pilsenite (Bi4Te3) (R-3m): calculated and measured properties

Lattice constant a. Measurements give 4.446 Å (pilsenite, X-ray diffraction), 4.43 Å (laitakarite type), 4.447 Å (powder XRD) and 4.451 Å (rhombohedral natural superlattice of Bi2Te3 quintuple layers and Bi bilayers, hexagonal setting, quoted crystal structure determination). Calculations give 4.509 Å with DFT-PBE, 4.448 Å with r2SCAN+rVV10, 4.441 Å with DFT-PBEsol, 4.446 Å with PBE+D3(BJ) and 4.469 Å with DFT-r2SCAN.

Entropy at 300 K. In the lab it is 385.2 J/(mol K) (standard entropy, powder, 298 K, EMF of concentration cells). Calculations give 372.1 J/(K mol Bi4Te3) with PET-OMAD-S (machine-learned potential) and 364.3 J/(K mol Bi4Te3) with DFT-PBEsol.

Volume. Measurements give 34.22 Å³/atom (diffraction). Calculations give 35.15 Å³/atom with HSE12s, 35.99 Å³/atom with DFT-PBE, 33 Å³/atom with DFT (LDA), 33.57 Å³/atom with PET-OMAD-S (machine-learned potential), 33.72 Å³/atom with DFT-PBEsol, 34.64 Å³/atom with r2SCAN+rVV10, 31.41 Å³/atom with GFN1-xTB (tight binding), 35.22 Å³/atom with DFT-HSE06, 35.99 Å³/atom with DFT-r2SCAN, 35.52 Å³/atom with optB88-vdW, 34.97 Å³/atom with r2SCAN+D4, 35.68 Å³/atom with PET-OMat-S (machine-learned potential), 34.58 Å³/atom with vdW-DF3-opt2 and 34.68 Å³/atom with rev-vdW-DF2.

Density. In the lab it is 8.45 g/cm³ (pilsenite). Calculations give 8.033 g/cm³ with DFT-r2SCAN, 8.14 g/cm³ with optB88-vdW, 8.032 g/cm³ with DFT-PBE, 8.55 g/cm³ with vdW-DF-cx, 8.35 g/cm³ with r2SCAN+rVV10, 8.36 g/cm³ with optB86b-vdW, 8.31 g/cm³ with rev-vdW-DF2, 8.539 g/cm³ with PBE+D3(BJ), 8.36 g/cm³ with vdW-DF3-opt2, 8.573 g/cm³ with DFT-PBEsol, 8.27 g/cm³ with r2SCAN+D4 and 8.79 g/cm³ with DFT (LDA).

Lattice constant c. Experiment gives 41.888 Å (rhombohedral natural superlattice of Bi2Te3 quintuple layers and Bi bilayers, hexagonal setting, quoted crystal structure determination), 41.922 Å (powder XRD), 41.87 Å (laitakarite type) and 41.94 Å (pilsenite, X-ray diffraction). Calculations give 42.93 Å with DFT-PBE, 41.51 Å with PBE+D3(BJ), 43.64 Å with DFT-r2SCAN, 41.46 Å with DFT-PBEsol and 42.73 Å with r2SCAN+rVV10.